Calculated properties

r²SCAN gives Rb2Np2O7 in Imma a total magnetic moment per atom of 0.00 Bohr magnetons per atom.
r²SCAN predicts that the (1 1 1) facet of NbSi in #63 (Si termination above Nb) has a perpendicular relaxation of the outermost silicon atoms away from the slab's central plane of 0.11 Å.
r2SCAN and r2SCAN+rVV10 gives ZnBeTe2 in #31 a highest linear electro-optical (Pockels) coefficient of 2.11 pm/V, a largest EO figure of merit n³r of 41.7 pm/V and a largest electro-optic n³r normalised to the permittivity along the field of 4.47 pm/V.
r2SCAN+U gives WP2O7 in #4 a nearest-neighbour bond length d(P–O) of 1.49 Å and a nearest-neighbour bond length d(W–O) of 1.99 Å.
r²SCAN gives Hf3Sc2In3 in #71 a density of 9.173 g/cm^3, a mean distance to the closest neighbouring atom of 3.071 Å, a lattice parameter a of 4.316 Å, a lattice parameter b of 4.361 Å, a c of 18.66 Å and an average nearest-neighbor distance at the 12-coordinate Sc site of 3.163 Å.
r2SCAN+D3(BJ) gives Ag2ZnSiS4 in Pc (-3% uniaxial strain along [001]) a theoretical band gap of 2.33 eV. In experiments on unstrained Ag2ZnSiS4 (Pc), the optical gap is 3.28 eV (at an unstated temperature, by diffuse reflectance spectroscopy).
r²SCAN predicts that Ti3Ga5 in #47 has a lattice parameter a of 3.832 Å, a lattice parameter b of 3.994 Å and a c of 8.074 Å.
r²SCAN predicts that Sc3Ni4 in #148 has a real part of the dielectric function at 633 nm of -3.4 and an imaginary part of the dielectric function at 633 nm of 19.
PBEsol+DMFT gives delta-NbN a theoretical band gap of 0.00 eV. In the lab, it shows a band gap of 0 eV (δ, cubic, a metal, no gap).
r²SCAN predicts that Zr2Mo3Si4 in #14 has a ħω_p (intraband, unscreened) of 2.88 eV, a minimum Drude plasma frequency over polarization directions of 2.73 eV, a position of the lowest plasmon resonance of 20.06 eV, a −Re(ε)/Im(ε) at a wavelength of 633 nm of 0.05, a solar absorptance of an opaque sample of 43 % and a visible light transmission (VLT) through a 10 nm film of 26 %.
r²SCAN predicts that TlSbS2 in #2 has an average volume per atom of 28.8 Å3/atom.
r2SCAN with HSE06 band edges predicts that S on the N site (S_{N}) in NaLiB2N2H10 in #2 (Wyckoff 2i, x = 0.11, y = 0.76, z = 0.14, at equilibrium with the decomposition phases) has a defect formation energy of the 0 charge state for EF at the valence band edge of 4.29 eV and a defect formation energy of the -1 charge state for EF at the valence band edge of 7.43 eV.
r2SCAN+U gives TiNbO4 in #14 an energy separation to the next valence band of the same spin of 0.00 eV.
r²SCAN predicts that Mo2RuNi in #25 has an average volume per atom of 13.8 Å3/atom.
r2SCAN+U predicts that ahlfeldite (NiSeO3·2H2O) has a nearest-neighbour bond length d(H–O) of 0.97 Å, a nearest-neighbour bond length d(Se–O) of 1.70 Å and a nearest-neighbour bond length d(Ni–O) of 2.01 Å.
GGA-PBEsol predicts that Ba2Ir2Zn in #71 has an average volume per atom of 24.0 Å3/atom.